Calculated properties

| Compound | Space group | Method | Volume [Å³/atom] | lab value |
|---|---|---|---|---|
| V₂Ir₃Ga | #123 | HSE06 | 14 | - |
| Nb₃CN₂ | #139 | r²SCAN | 11 | - |
| C₂₄H₃₂Lu₂O₂₂ | #2 | r²SCAN+rVV10 | 9 | - |
| cadmium chloride | #166 | MACE-MPA-0 (a learned potential that was trained on PBE), at its own relaxed structure and not DFT's | 30 | volume 24.94 Å³/atom (diffraction) |